| compound | space group | system | theory | remark | result | experimental value |
|---|---|---|---|---|---|---|
| Cu3Sn | Cmcm, No. 63 | - | r²SCAN | - | permittivity at 633 nm (ε1) -0.32; permittivity at 633 nm (ε2) 16 | - |
| CdAlPSe | R3m | - | DD-r2SCANH with spin-orbit coupling | - | excess of the least direct gap over the band gap by DD-r2SCANH 0.00 eV | - |
| Ti4ZnInC2 | P-6m2, No. 187 | - | r²SCAN | - | mean Bader charge (Ti) 1.48 e; mean Bader charge (Zn) -0.89 e; mean Bader charge (In) -0.83 e; mean Bader charge (C) -2.11 e | - |
| alpha-tetraphosphorus trisulfide | Pnma, No. 62 | - | PBE+D3 | - | lattice constant a 10.270 Å; lattice constant b 9.412 Å; lattice constant c 13.411 Å | a = 10.456, b = 9.548, c = 13.625 Å (diffraction, on the paper's own axes) |
| KNiRhBr6 | P312 | - | r2SCAN+U+rVV10 | - | hole mass (in the ab plane) 12 m_e; hole mass (along c) 4.3 m_e | - |
| La5Ag2Sn | I4/mcm, No. 140 | - | r²SCAN | - | calculated band gap 0.00 eV | - |
| chalcopyrite cadmium germanium diarsenide | I-42d, No. 122 | hydrogen interstitial, Δμ at the growth limit of lowest defect ΔHf | r2SCAN+rVV10 with HSE06 band edges | - | formation energy with Fermi level at valence band top (charge +1) 1.12 eV; formation energy with Fermi level at valence band top (charge 0) 1.64 eV; formation energy with Fermi level at valence band top (charge -1) 2.52 eV | - |
| Hf4NbCN4 | R3m, No. 160 | neutral hydrogen interstitial, supercell size: 30 atoms, reference: pure elements | GGA-PBEsol | doubtful: it relaxed to a cell whose proportions differ from the given one's by over 8% | formation energy 1.40 eV | - |
| La6N4Te | Cmcm, No. 63 | - | r²SCAN | - | mean Bader charge (La) 1.46 e; mean Bader charge (N) -1.83 e; mean Bader charge (Te) -1.41 e | - |
| La2Nb3Si4 | P2_1/c, No. 14 | - | r²SCAN | - | states at the Fermi level per eV per atom of its element (La 5d) 0.48; states at the Fermi level per eV per atom of its element (La 4f) 0.070; states at the Fermi level per eV per atom of its element (Nb 4d) 0.95; states at the Fermi level per eV per atom of its element (Si 3p) 0.13 | - |
| BaMg5Pd2 | Immm, No. 71 | - | r²SCAN | - | mean Bader basin volume (Ba) 30.2 Å³; mean Bader basin volume (Mg) 12.2 Å³; mean Bader basin volume (Pd) 50.1 Å³ | - |
| wurtz-stannite AgCd2GaSe4 | - | - | HSE06+SOC | - | undoped Seebeck coefficient (900 K) -654 μV/K | - |
| CdInPSe | R3m, No. 160 | - | r2SCAN+rVV10 and r2SCAN | - | electron Frohlich coupling 0.203; electron polaron binding 6.4 meV; electron polaron mass 0.081 m_e; hole Frohlich coupling 0.485; hole polaron binding 15 meV; hole polaron mass 0.49 m_e | - |
| BaNb2O6 (barium metaniobate) | C2/m, No. 12 | - | GGA-PBEsol | without LO-TO splitting | highest zone-center phonon frequency 838 cm⁻¹ | - |
| thortveitite-type erbium pyrosilicate | - | electrons as charge carriers | HSE | - | highest power factor over relaxation time (300 K) 2.9 ×10¹⁰ W/(m K² s); highest power factor over relaxation time (600 K) 8.0 ×10¹⁰ W/(m K² s); highest power factor over relaxation time (900 K) 14 ×10¹⁰ W/(m K² s) | - |
| WMoTe3Se | P3m1, No. 156 | - | r2SCAN+rVV10 | - | energy above hull 51 meV/atom; cohesive energy 4.39 eV/atom; density 8.44 g/cm³; formation energy with spin-orbit coupling -0.266 eV/atom | - |